crystal	symmetry	system	method	result	experimental value
monoclinic SnSi$_3$	P2/m, #10	-	PBEsol	lowest zone-center optical phonon frequency (negative if imaginary) 43.10 1/cm; linear CTE α$_{avg}$ (300 K) 3.827 10⁻⁶/K; Grüneisen coefficient at a temperature of 300 K 0.555; constant-pressure heat capacity at 300 K 85.72 J/(mol K); entropy at 298.15 K 101.40 J/(mol K)	-
Ti2N2O	Cmc21	-	PBEsol	lowest zone-center optical phonon frequency (negative if imaginary) 106.6 1/cm; linear CTE α$_{avg}$ (300 K) -4.739 10⁻⁶/K; Grüneisen coefficient at a temperature of 300 K -0.779; constant-pressure heat capacity at 300 K 88.80 J/(mol K); entropy at 298.15 K 88.85 J/(mol K); mean electronic dielectric constant ε$_∞$ 6.027	-
orthorhombic RbTe	Pbam, #55	-	r2SCAN	lowest zone-center optical phonon frequency (negative if imaginary) 26.49 1/cm; linear CTE α$_{avg}$ (300 K) 38.78 10⁻⁶/K; Grüneisen coefficient at a temperature of 300 K 1.635; constant-pressure heat capacity at 300 K 52.12 J/(mol K); entropy at 298.15 K 108.12 J/(mol K)	-
orthorhombic BaS$_3$	Cmcm, #63	-	PET-OMAD-S (machine-learned potential)	lowest zone-center optical phonon frequency (negative if imaginary) 56.57 1/cm; linear CTE α$_{avg}$ (300 K) 28.08 10⁻⁶/K; Grüneisen coefficient at a temperature of 300 K 1.501; constant-pressure heat capacity at 300 K 94.76 J/(mol K); entropy at 298.15 K 144.64 J/(mol K)	-
orthorhombic K$_2$AuSb	Cmcm, #63	-	PET-OMAD-S (machine-learned potential)	lowest zone-center optical phonon frequency (negative if imaginary) 26.85 1/cm; linear CTE α$_{avg}$ (300 K) 47.02 10⁻⁶/K; Grüneisen coefficient at a temperature of 300 K 1.833; constant-pressure heat capacity at 300 K 105.60 J/(mol K); entropy at 298.15 K 202.76 J/(mol K)	-
tetragonal BeSiSb$_2$	I$\bar{4}$2d, #122	-	r2SCAN	lowest zone-center optical phonon frequency (negative if imaginary) 84.39 1/cm; linear CTE α$_{avg}$ (300 K) 5.333 10⁻⁶/K; Grüneisen coefficient at a temperature of 300 K 0.697; constant-pressure heat capacity at 300 K 85.44 J/(mol K); entropy at 298.15 K 111.80 J/(mol K)	-
tetragonal B$_2$CTe	I$\bar{4}$2d, #122	-	r2SCAN	lowest zone-center optical phonon frequency (negative if imaginary) 179.7 1/cm; linear CTE α$_{avg}$ (300 K) 4.422 10⁻⁶/K; linear thermal expansivity normal to the c-axis at 300 K 5.387 10⁻⁶/K; CTE ∥ c at 300 K 2.493 10⁻⁶/K; Grüneisen coefficient at a temperature of 300 K 1.004; constant-pressure heat capacity at 300 K 62.60 J/(mol K)	-
orthorhombic GeSi$_5$	Imm2, #44	-	r2SCAN	lowest zone-center optical phonon frequency (negative if imaginary) 126.1 1/cm; linear CTE α$_{avg}$ (300 K) 3.275 10⁻⁶/K; Grüneisen coefficient at a temperature of 300 K 0.559; constant-pressure heat capacity at 300 K 121.92 J/(mol K); entropy at 298.15 K 123.30 J/(mol K)	-
tetragonal CdSiAs$_2$	P$\bar{4}$m2, #115	-	PBEsol	lowest zone-center optical phonon frequency (negative if imaginary) 43.94 1/cm; linear CTE α$_{avg}$ (300 K) 5.114 10⁻⁶/K; Grüneisen coefficient at a temperature of 300 K 0.622; constant-pressure heat capacity at 300 K 92.56 J/(mol K); entropy at 298.15 K 139.72 J/(mol K)	CdSiAs2 (I-42d): standard entropy = 150.8 J/(mol K)
hcp Rh	-	-	r2SCAN	lowest zone-center optical phonon frequency (negative if imaginary) 150.7 1/cm; linear CTE α$_{avg}$ (300 K) 8.401 10⁻⁶/K; linear thermal expansivity normal to the c-axis at 300 K 8.038 10⁻⁶/K; CTE ∥ c at 300 K 9.128 10⁻⁶/K; Grüneisen coefficient at a temperature of 300 K 2.380; constant-pressure heat capacity at 300 K 25.16 J/(mol K)	Rh (Fm-3m): linear thermal expansion coefficient = 8.5 10⁻⁶/K (electrodeposit), linear thermal expansion coefficient = 8.3 10⁻⁶/K (mean coefficient), heat capacity = 25.5 J/(mol K) (293 K, labelled c_v in source); Rh (fcc, Fm-3m): linear thermal expansion coefficient = 8.3 10⁻⁶/K (293 to 373 K), Grüneisen parameter = 2.2
ScPb2NbO6	Amm2	-	PBEsol	lowest zone-center optical phonon frequency (negative if imaginary) 45.73 1/cm; mean electronic dielectric constant ε$_∞$ 6.303; linear CTE α$_{avg}$ (300 K) 1.483 10⁻⁶/K; Grüneisen coefficient at a temperature of 300 K 0.191; constant-pressure heat capacity at 300 K 205.0 J/(mol K); entropy at 298.15 K 263.3 J/(mol K)	-
hexagonal BaCuP	P$\bar{6}$m2, #187	-	PBEsol	lowest zone-center optical phonon frequency (negative if imaginary) 110.8 1/cm; linear CTE α$_{avg}$ (300 K) 13.79 10⁻⁶/K; linear thermal expansivity normal to the c-axis at 300 K 11.60 10⁻⁶/K; CTE ∥ c at 300 K 18.19 10⁻⁶/K; Grüneisen coefficient at a temperature of 300 K 1.561; constant-pressure heat capacity at 300 K 72.30 J/(mol K)	-
cubic CdO	Pm$\bar{3}$n, #223	-	PBEsol	lowest zone-center optical phonon frequency (negative if imaginary) 49.69 1/cm; linear CTE α$_{avg}$ (300 K) -0.072 10⁻⁶/K; Grüneisen coefficient at a temperature of 300 K -0.010; constant-pressure heat capacity at 300 K 42.76 J/(mol K); entropy at 298.15 K 59.82 J/(mol K)	CdO (Fm-3m): linear thermal expansion coefficient = 13.2 10⁻⁶/K (293 K), heat capacity = 43.7 J/(mol K) (300 K); CdO (monteponite, Fm-3m): standard entropy = 54.8 J/(mol K) (298.15 K)
MgCd2SeTe2	P3m1	-	PBEsol	lowest zone-center optical phonon frequency (negative if imaginary) 27.66 1/cm; linear CTE α$_{avg}$ (300 K) 4.500 10⁻⁶/K; Grüneisen coefficient at a temperature of 300 K 0.448; constant-pressure heat capacity at 300 K 144.30 J/(mol K); entropy at 298.15 K 258.96 J/(mol K)	-
tetragonal YFe$_2$Si$_2$	I4/mmm, #139	-	r2SCAN	lowest zone-center optical phonon frequency (negative if imaginary) 155.7 1/cm; linear CTE α$_{avg}$ (300 K) 7.677 10⁻⁶/K; Grüneisen coefficient at a temperature of 300 K 1.384; constant-pressure heat capacity at 300 K 110.70 J/(mol K); entropy at 298.15 K 118.55 J/(mol K)	-
cubic Hf$_2$MoPt	Fm$\bar{3}$m, #225	-	r2SCAN	lowest zone-center optical phonon frequency (negative if imaginary) 133.2 1/cm; linear CTE α$_{avg}$ (300 K) 6.927 10⁻⁶/K; Grüneisen coefficient at a temperature of 300 K 1.768; constant-pressure heat capacity at 300 K 97.72 J/(mol K); entropy at 298.15 K 146.28 J/(mol K)	-
orthorhombic HfNiSi	Pnma, #62	-	PET-OMAD-S (machine-learned potential)	lowest zone-center optical phonon frequency (negative if imaginary) 108.8 1/cm; linear CTE α$_{avg}$ (300 K) 8.593 10⁻⁶/K; Grüneisen coefficient at a temperature of 300 K 1.690; constant-pressure heat capacity at 300 K 67.92 J/(mol K); entropy at 298.15 K 83.22 J/(mol K)	-
tetragonal AgIn$_3$As$_2$Te$_2$	P$\bar{4}$m2, #115	-	PBEsol	lowest zone-center optical phonon frequency (negative if imaginary) 28.35 1/cm; linear CTE α$_{avg}$ (300 K) 5.183 10⁻⁶/K; Grüneisen coefficient at a temperature of 300 K 0.589; constant-pressure heat capacity at 300 K 193.12 J/(mol K); entropy at 298.15 K 345.68 J/(mol K)	-
ScZr3C	Pm-3m	-	PET-OMAD-S (machine-learned potential)	lowest zone-center optical phonon frequency (negative if imaginary) 157.1 1/cm; linear CTE α$_{avg}$ (300 K) 6.792 10⁻⁶/K; Grüneisen coefficient at a temperature of 300 K 1.199; constant-pressure heat capacity at 300 K 111.75 J/(mol K); entropy at 298.15 K 149.20 J/(mol K)	-
hexagonal CoTe	P6$_3$/mmc, #194	-	PBEsol	lowest zone-center optical phonon frequency (negative if imaginary) 106.8 1/cm; linear CTE α$_{avg}$ (300 K) 13.08 10⁻⁶/K; linear thermal expansivity normal to the c-axis at 300 K 15.23 10⁻⁶/K; CTE ∥ c at 300 K 8.765 10⁻⁶/K; Grüneisen coefficient at a temperature of 300 K 2.189; constant-pressure heat capacity at 300 K 50.04 J/(mol K)	-
cubic Ta$_3$Pd	Pm$\bar{3}$n, #223	-	PET-OMAD-S (machine-learned potential)	lowest zone-center optical phonon frequency (negative if imaginary) 94.78 1/cm; linear CTE α$_{avg}$ (300 K) 6.505 10⁻⁶/K; Grüneisen coefficient at a temperature of 300 K 1.674; constant-pressure heat capacity at 300 K 97.44 J/(mol K); entropy at 298.15 K 154.48 J/(mol K)	-
tetragonal SnGeSi$_6$	P$\bar{4}$2m, #111	-	r2SCAN	lowest zone-center optical phonon frequency (negative if imaginary) 92.61 1/cm; linear CTE α$_{avg}$ (300 K) 3.373 10⁻⁶/K; Grüneisen coefficient at a temperature of 300 K 0.540; constant-pressure heat capacity at 300 K 167.44 J/(mol K); entropy at 298.15 K 185.84 J/(mol K)	-
tetragonal HfTiC$_2$	P4/mmm, #123	-	PET-OMAD-S (machine-learned potential)	lowest zone-center optical phonon frequency (negative if imaginary) 207.8 1/cm; linear CTE α$_{avg}$ (300 K) 7.125 10⁻⁶/K; linear thermal expansivity normal to the c-axis at 300 K 7.058 10⁻⁶/K; CTE ∥ c at 300 K 7.259 10⁻⁶/K; Grüneisen coefficient at a temperature of 300 K 1.922; constant-pressure heat capacity at 300 K 75.20 J/(mol K)	-
cubic MgYAuAg	F$\bar{4}$3m, #216	-	PBEsol	lowest zone-center optical phonon frequency (negative if imaginary) 66.87 1/cm; linear CTE α$_{avg}$ (300 K) 15.55 10⁻⁶/K; Grüneisen coefficient at a temperature of 300 K 1.969; constant-pressure heat capacity at 300 K 100.72 J/(mol K); entropy at 298.15 K 175.60 J/(mol K)	-
trigonal SrMg$_5$Sb$_4$	P$\bar{3}$m1, #164	-	r2SCAN	lowest zone-center optical phonon frequency (negative if imaginary) 43.91 1/cm; linear CTE α$_{avg}$ (300 K) 17.05 10⁻⁶/K; Grüneisen coefficient at a temperature of 300 K 1.611; constant-pressure heat capacity at 300 K 242.7 J/(mol K); entropy at 298.15 K 377.8 J/(mol K)	-
orthorhombic InAl$_2$As$_3$	Imm2, #44	-	PET-OMAD-S (machine-learned potential)	lowest zone-center optical phonon frequency (negative if imaginary) 59.87 1/cm; linear CTE α$_{avg}$ (300 K) 4.311 10⁻⁶/K; Grüneisen coefficient at a temperature of 300 K 0.522; constant-pressure heat capacity at 300 K 136.74 J/(mol K); entropy at 298.15 K 193.26 J/(mol K)	-
HfSn2SiO8	Cmm2	-	PBEsol	lowest zone-center optical phonon frequency (negative if imaginary) 97.20 1/cm; mean electronic dielectric constant ε$_∞$ 4.425; linear CTE α$_{avg}$ (300 K) 3.574 10⁻⁶/K; Grüneisen coefficient at a temperature of 300 K 0.864; constant-pressure heat capacity at 300 K 217.8 J/(mol K); entropy at 298.15 K 198.7 J/(mol K)	-
GaPS2Se2	P1, no. 1	-	r2SCAN	lowest zone-center optical phonon frequency (negative if imaginary) 73.70 1/cm; linear CTE α$_{avg}$ (300 K) 12.44 10⁻⁶/K; Grüneisen coefficient at a temperature of 300 K 0.582; constant-pressure heat capacity at 300 K 133.02 J/(mol K); entropy at 298.15 K 184.44 J/(mol K)	-
CuPt-ordered Ga$_2$PAs	-	-	PBEsol	lowest zone-center optical phonon frequency (negative if imaginary) 66.57 1/cm; linear CTE α$_{avg}$ (300 K) 5.901 10⁻⁶/K; linear thermal expansivity normal to the c-axis at 300 K 5.901 10⁻⁶/K; CTE ∥ c at 300 K 5.902 10⁻⁶/K; Grüneisen coefficient at a temperature of 300 K 0.770; constant-pressure heat capacity at 300 K 90.72 J/(mol K)	GaP0.5As0.5 (alloy, F-43m): linear thermal expansion coefficient = 5.91 10⁻⁶/K (lattice constant measurements)
cubic FeCoAl$_2$	Fm$\bar{3}$m, #225	-	PBEsol	lowest zone-center optical phonon frequency (negative if imaginary) 242.2 1/cm; linear CTE α$_{avg}$ (300 K) 8.764 10⁻⁶/K; Grüneisen coefficient at a temperature of 300 K 1.599; constant-pressure heat capacity at 300 K 88.56 J/(mol K); entropy at 298.15 K 85.56 J/(mol K)	-
tetragonal ZrNi$_2$Si$_2$	I4/mmm, #139	at 7.5 GPa	PBEsol	lowest zone-center optical phonon frequency (negative if imaginary) 186.3 1/cm; linear CTE α$_{avg}$ (300 K) 7.034 10⁻⁶/K; Grüneisen coefficient at a temperature of 300 K 1.643; constant-pressure heat capacity at 300 K 109.40 J/(mol K); entropy at 298.15 K 117.35 J/(mol K)	-
ZrTe	P-6m2	-	PBEsol	lowest zone-center optical phonon frequency (negative if imaginary) 207.6 1/cm; linear CTE α$_{avg}$ (300 K) 8.292 10⁻⁶/K; Grüneisen coefficient at a temperature of 300 K 1.499; constant-pressure heat capacity at 300 K 48.20 J/(mol K); entropy at 298.15 K 68.30 J/(mol K)	-